Mg2NbN3 in C2/c by r2SCAN -> bulk modulus 200 GPa
InGaTe (indium gallium telluride) in P2₁/m by r2SCAN -> bulk modulus 31 GPa
CeGd2In3 in P4/mmm by PBEsol -> bulk modulus 57 GPa
K₄CaCu₂O₄ (potassium calcium copper oxide) in P4₁2₁2 by r2SCAN+U -> bulk modulus 34 GPa
RhIn3 in P42/mnm by r2SCAN -> bulk modulus 88 GPa
spinel MgS₄Ti₂ in Fd3̄m by r2SCAN -> bulk modulus 82 GPa
Hf3Au2Al4 in C2/m by r2SCAN -> bulk modulus 138 GPa
intermetallic WFePt₂ in Pmmn by r2SCAN -> bulk modulus 267 GPa
intermetallic MgTaPt₆ in P4/mmm by r2SCAN -> bulk modulus 238 GPa
AgSe₄Te in P2/c by PET-OMAD-S (machine-learned potential) (remark: doubtful: it relaxed to a cell whose proportions differ from the given one's by over 8%) -> bulk modulus 41 GPa
post-perovskite calcium iridate by vdW-DF3-opt2 -> bulk modulus 172 GPa; vs experimental value: bulk modulus 181 GPa (single crystal, single-crystal compression to 8 GPa)
K₂Sr₃Br₈ (potassium strontium bromide) in C2/m by r2SCAN+rVV10 -> bulk modulus 15 GPa